First-principles data

| Crystal | Symmetry | System | Method | Remark | Result | lab value |
|---|---|---|---|---|---|---|
| Au$_{3}$Pt$_{2}$La | P6/mmm, no. 191 | - | r2SCAN | - | real permittivity ε′ at 633 nm -4.6; imaginary part of the relative permittivity at 633 nm 18 | - |
| ZrMo2O8 | P-31c | - | r²SCAN+rVV10 | - | EFG V$_{zz}$ (Mo) 4.45 ×10²¹ V/m²; Mo quadrupolar asymmetry parameter η$_{Q}$ 0.60; magnitude of C$_{Q}$(Mo) 2.37 MHz; highest nuclear quadrupole resonance frequency of molybdenum 0.668 MHz | - |
| CrZn$_{2}$MgN$_{4}$ | Pmn2$_{1}$, no. 31 | at 300 K | r2SCAN | - | third-order force as a percentage of the second-order force for classical thermal displacements 16; 4ph percentage of the scattering rate of heat-carrying modes 5; percentage of lattice thermal conductivity from wave-like tunnelling 1 | - |
| zinc tin trioxide | R-3c, no. 167 | mobile electrons | r²SCAN + SOC | - | Seebeck coefficient (1e+18 cm⁻³ doping, 900 K) -440 μV K⁻¹; Seebeck coefficient (1e+19 cm⁻³ doping, 900 K) -248 μV K⁻¹; Seebeck coefficient (1e+20 cm⁻³ doping, 900 K) -92 μV K⁻¹ | - |
| Cr$_{2}$BiGdO$_{8}$ | Imm2, no. 44 | - | r²SCAN+U | - | distance to the convex hull 44 meV/atom; density 5.94 g/cm³; ΔE$_{f}$ with SOC -2.141 eV per atom | - |
| Al$_{4}$Pt$_{4}$Sr$_{3}$ | Cmcm, no. 63 | - | r2SCAN | - | V/N 22 Å³ per atom | - |
| Al$_{5}$As$_{3}$Se$_{2}$S | Pmm2, no. 25 | carriers: both | full matrix elements in PBEsol, on HSE06's bands | - | electron mobility μ$_{e}$ (full matrix elements) 170 cm²/(V s); μ$_{h}$ from full matrix elements 81 cm²/(V s) | - |
| AuRh$_{2}$Sc$_{4}$ | R-3m, no. 166 | - | r2SCAN | - | Fermi-level density of states 0.44 per eV per atom | - |
| dibarium silicide | Fm-3m, no. 225 | - | r²SCAN shifted to the HSE06 gap | - | direct-transition absorption coefficient α(589 nm) 42 per μm; limiting efficiency of a 0.5-micrometre-thick solar cell based on the direct absorption spectrum 9.3 % | - |
| AlAuCe | Pnma, no. 62 | - | r2SCAN | - | average net Bader charge per Ce atom 1.44 e; average net Bader charge per Au atom -2.43 e; average net Bader charge per Al atom 0.99 e | - |
| titania | Pnma, no. 62 | - | r2SCAN | - | C44 53.6 GPa; C55 25.7 GPa; C66 24.0 GPa | - |
| Cu(001) on ZnWO4(010) (wolframite structure) | - | - | r²SCAN+rVV10 | this method failed a lab check: a work of adhesion's change between two substrates | interfacial work of separation 0.96 J/m^2; interfacial work of adhesion (bounded above by 2γ of the metal) 0.96 J/m^2; Young contact angle θ$_{Y}$ 122 degrees | - |
| IrPb$_{2}$AgO$_{6}$ | R3, no. 146 | - | r2SCAN | - | Fermi-level density of states 0.22 per eV per atom | - |
| ordered Sn$_{0.5}$Ge$_{2.5}$C | Cmm2, no. 35 | at 4 GPa | r2SCAN | without LO-TO splitting | highest optical phonon frequency at Γ 571 cm-1 | - |
| CaPdP2O7 | Imma | - | r²SCAN shifted to the HSE06 gap | - | refractive index along the a axis at 589 nm 1.78; index of refraction along b at a wavelength of 589 nm 1.84; refractive index along the c axis at 589 nm 1.88 | - |
| Ir$_{3}$Cr | Pmmn, no. 59 | - | r2SCAN | - | slope of ln(magnetic moment) vs. ln(volume) 3.37; bulk modulus 296 GPa | - |
| Ba$_{3}$SbBO$_{3}$ | P6$_{3}$/mmc, no. 194 | mobile electrons | r²SCAN + SOC | - | Seebeck coefficient (1e+18 cm⁻³ doping, 300 K) -596 μV K⁻¹; Seebeck coefficient (1e+19 cm⁻³ doping, 300 K) -399 μV K⁻¹ | - |
| La2CoInBi | P4/mmm | - | r²SCAN+rVV10 | - | Fermi-level density of states 0.46 per eV per atom | - |
| RuAg$_{3}$Sr$_{2}$O$_{6}$ | C2/m, no. 12 | - | r2SCAN | - | spacing between the uppermost valence band and the next one of like spin 0.01 eV | - |
| OsMnRaO$_{6}$ | C2, no. 5 | - | r²SCAN+U | - | spacing between the uppermost valence band and the next one of like spin 0.37 eV | - |
| 6H-carborundum | - | +0.8% biaxial strain in the (0001) plane | WC | - | V/N 11 Å³ per atom | unstrained SiC (6-layer polytype, P63mc): volume 10.36 Å³/atom (diffraction) |
| BaSr2Ga2Al3 | P63/mmc | - | r2SCAN | - | reflectance at 450 nm 50 %; reflectance at 550 nm 55 %; reflectance at 633 nm 55 %; reflectance at 650 nm 55 % | - |
| Sn$_{3}$InAg$_{4}$Ca$_{2}$ | P-4m2, no. 115 | - | r2SCAN | - | elastic shear modulus 15.1 GPa; E-modulus 41.8 GPa; Poisson's ratio σ 0.38; density 6.77 g/cm³; bulk modulus 55.8 GPa; A$_{U}$ 0.84 | - |
| GaSr$_{3}$N$_{3}$ | P6$_{3}$/m, no. 176 | - | r2SCAN | - | C11 120 GPa; C12 32.3 GPa; C13 42.8 GPa; C33 133 GPa; C44 38.6 GPa | - |